pyrochlore Lu2V2O7 by r²SCANh -> net magnetic moment 0.18 μB/atom; vs expt.: net moment 0.176 μB/atom (at 5 K, by magnetisation measurements, on a polycrystal)
CoWF6 (space group No. 148) by HSE12s -> net magnetic moment 0.12 μB/atom
CoAl(BO3)2 (space group R32) by r²SCAN -> net magnetic moment 0.00 μB/atom
C14H14CuN4O8 (space group P-1) by r²SCAN+rVV10 -> net magnetic moment 0.02 μB/atom
PtHfIrO6 (space group Pmn21) by r²SCAN (remark: the magnetic order is undecided) -> net magnetic moment 0.02 μB/atom
omega-IrCu2Al7 by r²SCAN -> net magnetic moment 0.00 μB/atom
Rb2PbCuF6 (space group I4/m) by r²SCAN -> net magnetic moment 0.00 μB/atom
Ti5Si3 (space group P63/mcm) by r²SCAN -> net magnetic moment 0.00 μB/atom